revPBE predicts that D022 titanium trialuminide (I4/mmm) has a lattice parameter along the a axis of 3.867 Å and a c-axis length of 8.663 Å. Measurements on TiAl3 (I4/mmm) find a = 3.846, c = 8.607 Å.
revPBE+D3 predicts that LaTi2Al20 (Fd-3m) has a lattice parameter along the a axis of 14.453 Å. Measurements on it find a = 14.771 Å (298 K, diffraction).
r2SCAN meta-GGA gives bismuthinite (bismuth trisulfide) (Pnma) a lattice parameter along the a axis of 11.654 Å, a unit cell dimension b of 4.001 Å and a c-axis length of 11.179 Å. Experimentally, it has a = 11.322 Å (powder X-ray diffraction, on the paper's own axes).
r2SCAN meta-GGA predicts that V3Zn (Cmmm) has a lattice parameter along the a axis of 3.100 Å, a unit cell dimension b of 3.992 Å, a c-axis length of 8.615 Å, a ρ_calc of 6.799 g/cm^3 and a mean NN distance of 2.527 Å.